{"compound": "PdLaRbO3", "space_group": "C2/m, No. 12", "method": "r²SCAN", "effective mass of electrons [m0]": 0.49}
{"compound": "sodium indate (NaInO2)", "space_group": "R-3m, No. 166", "method": "TPSS", "effective mass of electrons [m0]": 0.25}
{"compound": "PbHCl", "space_group": "P4/nmm", "method": "DFT-LDA", "effective mass of electrons [m0]": 0.23}
{"compound": "zinc oxide (ZnO)", "method": "PBE+D3(BJ)", "effective mass of electrons [m0]": 0.15, "observed": "electron mass = 0.24 mₑ"}